Compound  Symmetry  Case  Theory  Remark  Result  experiment
LaSnTe<sub>3</sub>  P2<sub>1</sub>/c, #14  -  GGA-PBEsol  -  density 6.94 g/cm³; states at Fermi level 0.12 per eV per atom  -
tetragonal CsAuCl<sub>3</sub> perovskite  -  -  GGA-PBEsol  -  volume 29.0 Å³ per atom  volume = 30.49 Å³/atom (diffraction)
zinc-blende InP  -  under 4 GPa  PBEsol+D3(BJ)  -  volume 23.9 Å³ per atom  InP (F-43m) at ambient pressure: volume = 25.41 Å³/atom (diffraction)
Ba<sub>2</sub>SnTeS<sub>2</sub>  Cm, #8  -  r2SCAN+rVV10  the crystal is unstable  energy to give off solid S 0.88 eV per S atom  -
U<sub>5</sub>CAs<sub>2</sub>S<sub>2</sub>  C2/m, #12  -  r²SCAN  -  formation energy -1.18 eV per atom  -
(112)-oriented Pd<sub>2</sub>Pt<sub>2</sub>In surface  C2/m, #12  -  RPBE  -  adsorption energy of C by RPBE 2.12 eV  -
LuAgMgS<sub>3</sub>  P3m1, #156  -  HSE  -  calculated band gap 1.65 eV  -
Mg<sub>3</sub>ZnO<sub>4</sub>  Amm2, #38  -  GGA-PBE  -  static dielectric constant 6.5  -
BeZnSe2  R3m  +0.5% biaxial strain in the (0001) plane  r²SCAN  -  hole mass (harmonic mean over directions) 0.365 m_e; energy relative to the unstrained cell 0.400 meV/atom; mean in-plane stress, positive in tension 0.754 GPa  -
CaLaNi<sub>10</sub>  Immm, #71  -  r²SCAN  -  net magnetic moment 0.35 μB per atom  -
CuCd<sub>2</sub>AlSe<sub>4</sub>  I-42m, #121  -  r2SCANh  -  calculated least direct gap 1.65 eV; density 5.25 g/cm³; energy above competing phases 15 meV/atom  -
zinc-blende CdTe  F-43m, #216  ε<sub>biax</sub> = -1.5% in the (001) plane  GGA-PBEsol  -  lowest optical phonon at the zone centre (negative if imaginary) 143.9 cm⁻¹; mean lattice thermal conductivity at 300 K 6.257 W/(m K); lattice thermal conductivity across the c axis at 300 K 6.084 W/(m K); lattice thermal conductivity along the c axis at 300 K 6.602 W/(m K); mean lattice thermal conductivity at 300 K with a single isotope of each element 6.418 W/(m K)  unstrained CdTe (F-43m): thermal conductivity = 0.06 W/(cm K), or 6 W/(m K) (300 K), thermal conductivity = 5.9 W/(m K) (300 K); unstrained CdTe (zincblende, F-43m): thermal conductivity = 0.06 W/(cm K), or 6 W/(m K)
PbIBr  Pnma  -  r2SCAN+rVV10  -  density 7.00 g/cm³; energy above competing phases 6 meV/atom; cohesive energy 2.90 eV/atom  -
V<sub>4</sub>MoO<sub>13</sub>  P1, #1  -  r²SCAN  -  formation energy -2.37 eV per atom  -
UCoGa<sub>5</sub>  P4/mmm, #123  -  r²SCAN  -  largest atomic moment 2.16 μB; magnetisation 0.00 T; size of the spin polarisation at Fermi level 0.0 %; lead of parallel spins over the best other order -81 meV per magnetic atom  -
VNbS4  Pm  sheet, 2 layers  PBE+D3(BJ)  -  cleavage energy 0.59 J/m²  -
CsLaS<sub>2</sub>  R-3m, #166  -  TASK  doubtful  hole mass (harmonic mean over directions) 1.098 m_e  -
YNiSi  P6<sub>3</sub>/mmc, #194  -  r²SCAN  -  net magnetic moment 0.00 μB per atom  -
rock-salt ZrN  -  carbon replacing nitrogen (CN), 1/16 substitution  SevenNet-0 (machine-learned potential)  -  substitution energy 1.30 eV  -
Zr2CB  P-3m1  -  PET-OMat-S (machine-learned potential)  -  volume 13.8 Å³ per atom  -
CsCoO<sub>2</sub>  Cmce, #64  -  r²SCAN  -  largest atomic moment 2.59 μB; magnetisation 0.00 T; lead of parallel spins over the best other order -174 meV per magnetic atom  ordered moment = 2.628 μB (for Co, 300 K, neutron powder diffraction)
Ca<sub>2</sub>AuSb  Fm-3m, #225  -  PET-OMAD, quasi-harmonic to first order (on a structure that the potential relaxed and DFT didn't)  -  mean linear thermal expansion at 300 K by a learned potential 24.3 10⁻⁶/K; mean Grüneisen parameter at 300 K by a learned potential 2.17; thermal expansion along a at 300 K by a learned potential 24.3 10⁻⁶/K; thermal expansion along b at 300 K by a learned potential 24.3 10⁻⁶/K; thermal expansion along c at 300 K by a learned potential 24.3 10⁻⁶/K  -
CuCl  I4<sub>1</sub>/amd, #141  -  HSE  -  calculated band gap 2.97 eV  CuCl (F-43m): band gap = 3.4 eV (0 K)
LiAcTc2O6  R-3  -  r²SCAN  -  volume 12.0 Å³ per atom  -
GaTe  -  neutral gallium vacancy (VGa) in a sheet, supercell size: 36 atoms, chemical potential limit: Te-rich  MACE-MPA-0 (machine-learned potential)  doubtful  formation energy 0.86 eV  -
Sc<sub>4</sub>Se<sub>3</sub>N  Pm-3m, #221  -  PET-OMAD-S (machine-learned potential)  -  bulk modulus 103 GPa  -
Li<sub>4</sub>(BH<sub>4</sub>)I<sub>3</sub>  P6<sub>3</sub>mc, #186  -  r²SCAN  -  density 2.86 g/cm³; cohesive energy 3.00 eV/atom  -
cubic perovskite CsCaF3  Pm-3m  -  HSE  -  calculated least direct gap 9.37 eV  -
Sb4SSe2Te3  Cm  sheet, 3 layers  PET-OMat-S+D3(BJ) (machine-learned potential)  -  cleavage energy 0.43 J/m²  -
Fe<sub>2</sub>Co  I4/mmm, #139  transition: Curie  PBE force theorem, Monte Carlo  -  Curie temperature by the force theorem 1741 K  -
GaAs, doped with 10^19.5 cm⁻³ Zn, grown at 750 °C with anion share 0.6 and 10^−1 bar of hydrogen, annealed at 400 °C  -  -  Ours   (r2SCAN)  in holes, at the solubility limit  log10 of the doping limit per cm³ 20.57  -
YbGa  Pm-3m, #221  -  r²SCAN  -  calculated band gap 0.00 eV  -